First-principles data

Zr5Zn4Al (space group No. 123) was studied in PET-MAD-S 1.6 (machine-learned potential), where its atomic volume equals 18.5 Å3/atom.
CdCN2 (space group No. 122) ((100) plane strained biaxially by -0.75%) was studied in GGA-PBEsol, where its atomic volume equals 16.6 Å3/atom. Experimentally, unstrained CdCN2 (R-3m) has a volume of 13.10 Å³/atom (diffraction).
Ge2Bi2Se5 (space group No. 160) was studied in r²SCAN+rVV10, where its atomic volume equals 26.6 Å3/atom.
NaReO3 (space group No. 127) was studied in HSE, where its atomic volume equals 11.2 Å3/atom.
BaPo (space group No. 225) was studied in r²SCAN, where its atomic volume equals 46.7 Å3/atom.
Within MS2, Y2AgBiAl2Ti2O12 (space group No. 1) is found to have an atomic volume of 10.8 Å3/atom.
ordered Ga0.5Al0.5P (space group No. 156) was studied in GFN1-xTB (tight binding), where its atomic volume equals 21.9 Å3/atom.
Zr2Ru2C3 (space group C2/m) was studied in PBE0, where its atomic volume equals 12.5 Å3/atom.
Within PBEsol+SOC, ordered Ti0.25Hf0.25Zr0.5 (space group No. 123) is found to have an atomic volume of 20.6 Å3/atom.
Mg5ZrTa3 (space group No. 5) was studied in r²SCAN, where its atomic volume equals 20.6 Å3/atom.
Within r²SCAN+rVV10, CmOI (space group No. 129) is found to have an atomic volume of 24.6 Å3/atom.
ordered HgTe0.8Se0.2 (space group No. 160) was studied in r²SCAN+rVV10, where its atomic volume equals 33.6 Å3/atom.
W3S4Te2 (space group No. 8) was studied in rVV10, where its atomic volume equals 21.2 Å3/atom.
Within r²SCAN+rVV10, BaAl2Se2S2 (space group No. 66) is found to have an atomic volume of 27.0 Å3/atom.
Within PET-OMAD-S (machine-learned potential), Sc2NiPtSb2 (space group No. 115) is found to have an atomic volume of 19.7 Å3/atom.
ordered In0.5Al1.5BSb3 (space group No. 156) was studied in PET-OMat-S (machine-learned potential), where its atomic volume equals 27.0 Å3/atom.
Within vdW-DF2, In (space group I4/mmm) is found to have an atomic volume of 34.5 Å3/atom. In experiments on In (I4/mmm), the volume is 26.14 Å³/atom (diffraction).
Within r²SCAN, Sr3IrO5 (space group No. 15) is found to have an atomic volume of 14.7 Å3/atom.
Within GGA-PBEsol, Mn3Co4Ge (space group No. 139) ((100) plane strained biaxially by +0.8%) is found to have an atomic volume of 11.3 Å3/atom.
ZnBe2V2O8 (space group No. 147) was studied in r²SCAN, where its atomic volume equals 11.0 Å3/atom.
Within HSEsol, SrAu4Bi4 (space group I4/m) is found to have an atomic volume of 26.4 Å3/atom.
SrAl2O4 (space group No. 62) (at 10 GPa) was studied in GGA-PBEsol, where its atomic volume equals 9.6 Å3/atom. Experiment gives SrAl2O4 (P21) at ambient pressure a volume of 13.71 Å³/atom (diffraction).
ZrPd3Au2 (space group No. 65) ((001) plane strained biaxially by +1%) was studied in OFR2, where its atomic volume equals 16.4 Å3/atom.
ordered Cs1.5Na1.5P (space group No. 166) was studied in GGA-PBEsol, where its atomic volume equals 37.0 Å3/atom.
Within GGA-PBEsol, V2CrRuN4 (space group No. 156) is found to have an atomic volume of 8.5 Å3/atom.
tetragonal CaTiO3 perovskite ((001) plane strained biaxially by -4.5%) was studied in PET-OMat-S (machine-learned potential), where its atomic volume equals 10.8 Å3/atom. Experimentally, unstrained CaTiO3 (I4/mcm) has a volume of 11.76 Å³/atom (298 K, diffraction).
RbP4N7 (space group No. 62) was studied in r²SCAN, where its atomic volume equals 12.0 Å3/atom.
Within GGA-PBEsol, WRu2Ni (space group P4/mmm) (-2% uniaxial strain along [001]) is found to have an atomic volume of 13.1 Å3/atom.
Within r²SCAN, BN2 (space group No. 205) is found to have an atomic volume of 5.9 Å3/atom.
PtGe2 (space group No. 225) was studied in optB88-vdW, where its atomic volume equals 19.4 Å3/atom. Experiment gives PtGe2 (Pnnm) a volume of 17.39 Å³/atom (diffraction).
ScCuZn3 (space group P21/m) was studied in r²SCAN, where its atomic volume equals 15.2 Å3/atom.
Within SOGGA11, Ta4RhSi (space group No. 97) is found to have an atomic volume of 17.0 Å3/atom.